Calculated properties

| Compound | Space group | lab value | Theory | Remark | Formation enthalpy [eV/atom] |
|---|---|---|---|---|---|
| triclinic C20H24N2O6 | P-1 | - | r2SCAN+rVV10 | - | -0.3 |
| AgSi2As3 | Imm2 | - | HSE06+D3 | - | 0.0 |
| YScAu6 | Pmm2 | - | r²SCAN | - | -0.7 |
| rhombohedral dicalcium nitride | R-3m | - | r²SCAN | - | -0.9 |
| tetragonal strontium cobalt phosphide (SrCo2P4) | I4/mmm | - | r²SCAN | - | -0.7 |
| cubic TaMnCo4 intermetallic | F-43m | - | OFR2 | - | -0.2 |
| tetragonal vanadium chromium silicide (VCr2Si6) | I4/mmm | - | r²SCAN | - | -0.3 |
| PaBr3Cl | Cmcm | - | r2SCAN+rVV10 | - | -1.8 |
| orthorhombic TaAu2 intermetallic | Immm | - | PET-OMat-S (machine-learned potential) | - | -0.1 |
| tetragonal ordered SrCdSi0.5Ge0.5 | P4mm | - | MACE-MPA-0 (machine-learned potential) | - | -0.4 |
| tausonite (strontium titanate) | - | formation enthalpy = -1672.4 kJ/mol (298 K) | r²SCAN | - | -3.5 |
| tetragonal thorium aluminum germanide (Th4AlGe) | I422 | - | r²SCAN | - | -0.4 |
| tetragonal Ta2Be intermetallic | I4/mcm | - | r2SCAN+rVV10 | - | -0.2 |
| orthorhombic sodium hydroxide | - | formation enthalpy = -425.8 kJ/mol (powder, 298.15 K, solution calorimetry in water) | r2SCAN+rVV10 | - | -1.5 |
| triclinic rubidium plutonium fluoride (RbPuF5) | P-1 | - | r2SCAN+U | - | -3.7 |
| orthorhombic ScCd5 intermetallic | Cmmm | - | r²SCAN | - | -0.2 |
| orthorhombic Ag2CuPS4 | Ama2 | - | HSE | - | -0.3 |
| tetragonal ordered CuIn0.5Ga0.5Se2 | I-4 | - | r²SCAN | - | -0.6 |
| Gd2B3C2 | Cmmm | - | GGA-PBEsol | - | -0.5 |
| Sc4AsSe4 | I4/m | - | r²SCAN | - | -1.8 |
| trigonal MoSi3C4 | P3m1 | - | MS-PBEl | doubtful: it includes the strain energy of another functional's geometry | 0.0 |
| monoclinic Y3Au2Ga4 intermetallic | C2/m | - | r²SCAN | - | -0.8 |
| triclinic lithium copper palladium chloride (LiCu2PdCl6) | P1 | - | r²SCAN | - | -0.9 |
| GeVMoO6 | Pc | - | r2SCAN+U | - | -2.1 |